Simulation summary

## Ca-Sn-Bi compound Ca₂Sn₂Bi (space group P4/mbm, tetragonal)
r2SCAN+rVV10 results
states at Fermi level with spin-orbit coupling: 0.24 per eV per atom

## cesium thallium uranium selenide (Cs₃TlU₂Se₆) (space group C2/m, monoclinic)
r2SCAN+rVV10 results
nearest neighbours (U–Se): 2.68 Å
nearest neighbours (Tl–Se): 3.22 Å
nearest neighbours (Cs–Se): 3.46 Å

## amorphous Zr36Hf26La26Mg12 oxide
r2SCAN+rVV10 results
remark: a learned potential made the glass
harmonic heat capacity (100 K): 0.155 J/(g K)
harmonic heat capacity (150 K): 0.233 J/(g K)
harmonic heat capacity (200 K): 0.293 J/(g K)
harmonic heat capacity (250 K): 0.335 J/(g K)
harmonic heat capacity (300 K): 0.366 J/(g K)
harmonic heat capacity (400 K): 0.403 J/(g K)

## α-BaHfP₂O₈, Cl_O center, 4i site, fractional coordinates 0.31, 0, 0.9, growth regime where this defect forms most readily
r2SCAN with HSE06 band edges results
formation energy with Fermi level in mid gap: 1.07 eV

## TiRhAs (space group Pnma)
DFT (r2SCAN) results
remark: may be too low, without LO-TO splitting
highest phonon frequency: 309 cm-1

## yttrium scandium indium nitride (YScIn₂N₄) (space group Pmm2, orthorhombic), under uniaxial strain of -3% in the [001] direction
DD-RSH-CAM results
calculated band gap: 2.6 eV

## tin copper chromium selenide (SnCuCr₄Se₈) (space group I-4m2, tetragonal)
DFT (PBEsol) results
density of states within about 0.4 eV of the Fermi level: 0.259 states/eV per atom
spin polarisation near the Fermi level: 34.07 %
largest spin moment on one atom: 2.834 μB

## NiRhCu2 (space group C2/m)
DFT (r2SCAN) results
site moments (Ni): 0.41 μB
site moments (Rh): 0.41 μB

## Al₁₁O₁₅N (space group P1, triclinic), S_N center
hybrid DFT (HSE06) results
remark: further charges may be stable
transition level above valence band (+1/0): 5.00 eV
transition level below conduction band (+1/0): 0.96 eV

## strontium scandium chromium oxide (Sr₃ScCrO₆) (space group R-3c, rhombohedral), (11-20) slab, terminated by 2 Sr, with 2 O beneath, from the bulk band edges
r2SCAN+U results
surface ionization energy: 3.0 eV

## CaMgIn (space group P-62m)
DFT (r2SCAN) results
states at the Fermi level per eV per atom of its element (Ca 3d): 0.23
states at the Fermi level per eV per atom of its element (In 5s): 0.019
states at the Fermi level per eV per atom of its element (In 5p): 0.44

## potassium tantalum sulfide (KTaS₅) (space group P2₁/c, monoclinic), F_S center, lattice site 4e (0.45, 0.08, 0.05), growth environment where the defect forms most readily
r2SCAN with HSE06 band edges results
formation energy with Fermi level in mid gap: 1.30 eV

## ferrous fluoride (space group Pbcn, orthorhombic)
r2SCAN+U results
net moment: 0.0 μB/atom
experimental value: FeF2 (amorphous): saturation moment per atom 1.3 μB (film, approximate; saturated at high field, below 21 K, magnetization)

## Pb2Sb2O4BrCl (space group Amm2), -0.8% uniaxial strain along [001]
DFT (r2SCAN) results
lowest optical phonon at the zone centre (negative if imaginary): 56.72 cm⁻¹
mean electronic relative permittivity: 5.398
long-wavelength refractive index (mean over directions): 2.323

## titanium tantalum phosphide (Ti₂TaP₂) (space group P4/mbm, tetragonal)
DFT (r2SCAN) results
plasma frequency: 3.91 eV
rms Fermi velocity: 3.93 ×10⁵ m/s
resistivity times mean free path: 13.9 ×10⁻¹⁶ Ω m²
lowest plasma frequency: 3.25 eV
highest plasma frequency: 4.21 eV
resistivity times mean free path along best axis: 12.9 ×10⁻¹⁶ Ω m²

## hexagonal perovskite barium nickel trioxide
r2SCAN+U results
nearest neighbours (Ni–O): 1.87 Å
nearest neighbours (Ba–O): 2.83 Å

## rhodium monoarsenide (space group Pnma, orthorhombic), under uniaxial strain of -0.8% in the [001] direction
DFT (r2SCAN) results
lattice constant a: 5.692 Å
lattice constant b: 3.624 Å
lattice constant c: 6.044 Å
density: 9.473 g/cm³
mean distance to the nearest neighbour: 2.427 Å
shortest distance from As to its first shell of neighbours: 2.427 Å
experimental value: RhAs (Pnma): a = 5.65, b = 3.6, c = 6.06 Å (on the paper's own axes); unstrained RhAs (cherepanovite, Pnma): density 9.72 g/cm³ (natural mineral with minor Ru, Pt, Ni, calculated from X-ray cell)

## Ba3La4O9 (space group R3)
DFT (r2SCAN) results
remark: signs depend on the cell's orientation
electrons' part of the Pockels coefficient (r11): 0.69 pm/V
electrons' part of the Pockels coefficient (r33): -0.17 pm/V
electrons' part of the Pockels coefficient (r22): 0.07 pm/V
electrons' part of the Pockels coefficient (r13): 0.03 pm/V
electrons' part of the Pockels coefficient (r51): 0.03 pm/V
electrons' part of the Pockels coefficient (r41): 0.00 pm/V

## Ba2SmUO6 (space group I4/m)
r2SCAN+U results
electron density of states mass: 5.6 m_e
effective density of conduction states at 300 K: 3.3e+20 per cm³
distance to the next conduction band of its spin: 0.06 eV
hole density of states mass: 35 m_e
effective density of valence states at 300 K: 5.1e+21 per cm³
distance to the next valence band of its spin: 1.36 eV

## manganese rhodium aluminum boride (Mn₂Rh₅AlB₂) (space group P4/mbm, tetragonal)
DFT (r2SCAN) results
nearest neighbours (Rh–B): 2.13 Å
nearest neighbours (Rh–Al): 2.54 Å
nearest neighbours (Mn–B): 2.57 Å

## Zn₃S₂Se (space group R3m, rhombohedral), under biaxial strain of +1.5% in the (0001) plane
Stillinger-Weber (force field) results
energy relative to the unstrained cell: 3.823 meV/atom
mean in-plane stress, positive in tension: 1.956 GPa

## Y-Mn-Ga-Al compound Y₄Mn₃Ga₄Al (space group R3m, rhombohedral)
DFT (r2SCAN) results
bulk modulus: 72 GPa

## C₇H₇CaNO₆ (space group C2/c, monoclinic), electrons as charge carriers
r2SCAN + spin-orbit coupling results
remark: The electrons are so heavy that they may hop rather than move in bands, which the calculation assumes
highest power factor over relaxation time (300 K): 8.4 ×10¹⁰ W/(m K² s)
highest power factor over relaxation time (600 K): 10 ×10¹⁰ W/(m K² s)
highest power factor over relaxation time (900 K): 10 ×10¹⁰ W/(m K² s)

## Ca2Au2Al3 (space group C2/m)
DFT (r2SCAN) results
states at Fermi level with spin-orbit coupling: 0.48 per eV per atom